Computed values

- tetragonal Sr<sub>2</sub>CuPd<sub>3</sub>P<sub>4</sub> (P-4m2, No. 115), +3% biaxial strain in the (001) plane: HSE (remark: doubtful) density of states N(E) averaged over approximately E<sub>F</sub> ± 0.2 eV 0.350 states/eV per atom
- tetragonal Ca<sub>2</sub>IrPtN (P4/mmm, No. 123): r²SCAN width of the hyperbolic region 0.00 eV, absorptive part ε<sub>2</sub> of the interband dielectric function averaged from 800 to 2500 nm 37
- trigonal ScInSe<sub>2</sub>O<sub>8</sub> (P-3m1, No. 164): r²SCAN median optical excitation energy 7.843 eV
- orthorhombic Sc<sub>6</sub>Rh<sub>5</sub>Ge (Immm, No. 71): r²SCAN ε″ (interband, 0.5 eV) 155, ε″ (interband, 0.75 eV) 66, ε″ (interband, 1 eV) 33, ε″ (interband, 1.25 eV) 18, ε″ (interband, 1.5 eV) 13, ε″ (interband, 2 eV) 7.9
- orthorhombic LaRhIr<sub>2</sub>B<sub>2</sub> (Cmmm, No. 65): r²SCAN 450 nm reflectance 44 %, 550 nm reflectance 50 %, 633 nm reflectance 56 %, 650 nm reflectance 56 %
- F-43m GaN(111)A on Pbam Ca2SnO4(010): r2SCAN+rVV10 interface separation energy 2.49 J m⁻², closest atomic contact across the interface 1.86 angstrom, interfacial dipole energy 0.81 eV
- α-GeSe, hydrogen interstitial: r2SCAN+rVV10 with HSE06 band edges (−1/+1) CTL above the VBM 0.87 eV, (−1/+1) CTL below the CBM 0.49 eV
- hexagonal Li<sub>4</sub>RhN<sub>2</sub> (P6<sub>3</sub>/mmc, No. 194): r²SCAN largest atomic magnetic moment 0.73 Bohr magnetons, μ<sub>0M</sub> 0.00 T, modulus of the electron spin polarization P(E<sub>F</sub>) 0.00 %, energetic preference for ferromagnetism over the lowest-lying alternative ordering -90 meV per magnetic atom
- alpha-GaN, arsenic replacing nitrogen complexed with calcium replacing gallium: r²SCAN (remark: As_N–Ca_Ga can rearrange into a lower defect) (+2/+3) CTL above the VBM -0.25 eV, (+1/+2) CTL above the VBM 0.04 eV, (0/+1) CTL above the VBM 0.09 eV, (−1/0) CTL above the VBM 0.82 eV
- tetragonal CuHg<sub>2</sub>BS<sub>4</sub> (I-4, No. 82), +1.5% uniaxial strain along [100], other dimensions held: r2SCAN+SOC theoretical bandgap 0.34 eV
- monoclinic Ba<sub>2</sub>Sr<sub>8</sub>Zn (C2/m, No. 12): r²SCAN 5p-projected electron count per Ba site in the occupied bands 6.0, centroid of the occupied Ba 5p PDOS (E<sub>F</sub> = 0) -14.67 eV, 3d-projected electron count per Zn site in the occupied bands 10, centroid of the occupied Zn 3d PDOS (E<sub>F</sub> = 0) -7.26 eV
- hexagonal FeCo<sub>5</sub>Ge<sub>3</sub> (P6<sub>3</sub>/mcm, No. 193), (10-12) face: r²SCAN surface formation energy 1.54 J m⁻²
- trigonal Ti<sub>3</sub>Au<sub>4</sub>Al<sub>2</sub> (P-3m1, No. 164): r²SCAN total m<sub>s</sub> (with SOC) 2.00 μB per formula unit
- AuGaSe2 (P42/m), +2% biaxial strain in the (110) plane: HSE unit-cell edge length c 6.524 angstrom, calculated density 5.082 g/cm^3, avg. NN distance r<sub>NN</sub> 2.431 angstrom, shortest center-to-vertex distance in the Se coordination polyhedron 2.421 angstrom, longest Se–neighbour distance in the first coordination sphere 2.455 angstrom
- monoclinic Ni<sub>2</sub>BiSbAs<sub>2</sub> (P2<sub>1</sub>, No. 4): PBEsol+DMFT max. long-lived d moment (PM state) 0.040 Bohr magnetons, maximum instantaneous local moment of a d shell 1.011 Bohr magnetons, quasi-particle mass in units of the bare band mass 1.098
- Mg2Pd6Pt (P42/mnm): r²SCAN μ<sub>0M</sub> 0.043 T, spin polarisation at the Fermi level -37 %
- Ag2Se (Pn-3m): LDA+SOC orientationally averaged effective hole mass (harmonic average) 0.737 m0; vs experiment: Ag2Se (P212121): hole mass = 0.54 m_e
- monoclinic Na2DyHoTe4 (P2/m, No. 10): r2SCAN+rVV10 electron effective mass at 3° from the a axis 0.39 m0, effective electron mass in the b direction 0.40 m0, effective mass of electrons at an angle of 3° to the normal of the ab plane 0.63 m0
- thallium molybdenum purple bronze (TlMo<sub>6</sub>O<sub>17</sub>), (0001) face, half a layer of Tl termination above O: r²SCAN surface formation energy 0.21 J m⁻²
- hexagonal CsSnSb (P6<sub>3</sub>mc, No. 186), silicon replacing antimony, 1 in 8: TASK theoretical width of the largest electronic gap close to E<sub>F</sub> 0.457 eV, theoretical occupied-unoccupied gap 0.022 eV
- Ag<sub>3</sub>PO<sub>4</sub>(110) (P-43n)/InAs(110) (F-43m) heterojunction: r2SCAN+rVV10 with HSE06 band edges valence band lineup (Ag<sub>3</sub>PO<sub>4</sub> measured from InAs) -1.42 eV, conduction band lineup (Ag<sub>3</sub>PO<sub>4</sub> measured from InAs) 0.0568 eV
- monoclinic K<sub>2</sub>Zn<sub>2</sub>Si<sub>8</sub>O<sub>19</sub> (C2, No. 5): r²SCAN mean atoms-in-molecules (AIM) charge on K 0.89 e, mean atoms-in-molecules (AIM) charge on Zn 1.35 e, mean atoms-in-molecules (AIM) charge on Si 3.35 e, mean atoms-in-molecules (AIM) charge on O -1.65 e
- 1T-GeS<sub>2</sub> (P-3m1, No. 164): AMSET without the carriers' screening of phonons (r2SCAN's bands fitted to HSE06's, with spin-orbit coupling) electron mobility at 900 K (AMSET) 19 cm2/V·s, AMSET-calculated power factor (PF) at 900 K, maximised over electron concentration 29.4 μW/(cm K²), Seebeck coefficient calculated with AMSET at 900 K and an electron concentration of 10¹⁹ cm⁻³ -474 uV/K, peak n-type ZT at 900 K with an assumed lattice thermal conductivity 1.31, μ<sub>e</sub> (AMSET, 900 K, second-best axis) 25 cm2/V·s, intrinsic electron–polar-phonon scattering rate at 900 K 206.3 per ps
- CaSc2VO6 (P1), at 600 K: r2SCAN+U lattice contribution to the thermal conductivity along a within one grain of size 100 nm 2.9 W/m-K, lattice contribution to the thermal conductivity along b within one grain of size 100 nm 2.8 W/m-K, c-axis κ<sub>ph</sub> within one 100 nm crystallite 2.7 W/m-K
- Cu2GeTe2S (Cmc21), (100) surface: r2SCAN+rVV10 surface IP 4.68 eV
- Ca<sub>3</sub>Sc<sub>2</sub>Ge<sub>3</sub>O<sub>12</sub> garnet: r²SCAN band gap pressure coefficient 35.6 meV/GPa, theoretical band gap volume deformation potential -4.66 eV, theoretical direct-gap volume deformation potential a<sub>V</sub> -4.88 eV, hydrostatic bulk modulus 131 GPa
- TlBiS<sub>2</sub>(01-12) (R-3m) on top of GaAs(100) (F-43m), lattice match 4: r2SCAN+rVV10 closest atomic contact across the interface 2.31 angstrom, interfacial dipole energy -0.842 eV
- PbIBr (Pnma), self-trapped hole: r2SCAN+rVV10 energy gain upon self-trapping 0.27 eV, level energy relative to the VBM (E − E<sub>VBM</sub>) 1.31 eV, structural distortion energy ΔE<sub>dist</sub> 1.04 eV
- argutite (GeO<sub>2</sub>): r2SCAN+U ΔE<sub>f</sub> -1.92 eV per atom; vs experiment: formation enthalpy = -580.1 kJ/mol, or -2.004 eV/atom (298.15 K)
- MgAuBi (F-43m): r2SCAN+rVV10 electronic density of states N(E<sub>F</sub>) with SO coupling 0.14 per eV per atom
- Ag2Zn5Ga (I4mm): r²SCAN Fermi-level density of states 0.22 per eV per atom
- orthorhombic HgCdS<sub>2</sub> (Pna2<sub>1</sub>, No. 33), nitrogen replacing sulfur, site 4a at 0.08 0.62 0.63, in the growth that favours it most: r2SCAN+rVV10 with HSE06 band edges defect formation energy at the valence band maximum (q = +3) 3.19 eV, defect formation energy at the valence band maximum (q = +2) 3.55 eV, defect formation energy at the valence band maximum (q = -1) 4.69 eV